DFT results

Crystal & Space group & Case & Method & Volume [Å³/atom] & lab value \\
\hline
Ni2B6O11 & C2 & - & r2SCAN+U & 7.7 & - \\
LiZr2S4 & Fd-3m & - & r2SCAN & 21.3 & - \\
Be7Cu4Mo & P3m1 & - & r2SCAN & 9.7 & - \\
Ni9LuCa2 & R-3m & - & r2SCAN & 13.9 & - \\
Lu2PBi & R-3m & - & PBE & 25.3 & - \\
Cd5LaSb4 & P-3m1 & - & r2SCAN & 29.2 & - \\
α-beryllium sulfate & - & - & MACE-MPA-0 (machine-learned potential) & 12.4 & volume = 11.59 Å³/atom (diffraction) \\
rutile GeO2 & P42/mnm & -1.5% biaxial strain in the (001) plane & PET-OMat-S+D3(BJ) (machine-learned potential) & 9.4 & unstrained GeO2 (P42/mnm): volume = 9.26 Å³/atom (diffraction) \\
molybdenum (Mo) & - & 7.5 GPa & PET-MAD-S 1.6 (machine-learned potential) & 15.2 & Mo (Im-3m) at ambient pressure: volume = 15.57 Å³/atom (diffraction) \\
ZnBa2As2 & Ibam & - & PBE & 31.1 & volume = 30.14 Å³/atom (200 K, diffraction) \\
Rb & Im-3m & at 3 GPa & PBEsol & 55.0 & Rb (Im-3m) at ambient pressure: volume = 88.23 Å³/atom (77 K, diffraction) \\
Ni4ScH4 & I4/m & - & r2SCAN & 7.7 & - \\
Bi2Y3NaTe2 & R-3m & - & r2SCAN+rVV10 & 31.2 & - \\
Li5NCl2 & P-3m1 & - & r2SCAN & 13.7 & - \\
Li2SrIr2O7 & I4/mmm & - & r2SCAN & 11.2 & - \\
Tl2CdO4 & Fd-3m & - & r2SCAN & 15.2 & - \\
Pt2BaO4 & C2/m & - & r2SCAN+rVV10 & 15.8 & - \\
Ag3Sb & Pmmn & - & PBEsol & 18.6 & volume = 19.03 Å³/atom (diffraction) \\
CrMn5O8 & C2/m & - & r2SCAN+U & 11.1 & - \\
ZnSrNF & P2/c & - & r2SCAN & 18.1 & - \\
PbSnSeS & P4/nmm & - & rev-vdW-DF2 & 26.9 & - \\
Hg3Ca & P6_3/mmc & - & r2SCAN & 24.6 & - \\
Nb2Tl4O7 & P-3m1 & - & r2SCAN & 20.5 & - \\
wurtzite BeO & P63mc & at 3 GPa & LDA & 6.5 & BeO (P63mc) at ambient pressure: volume = 6.90 Å³/atom (diffraction) \\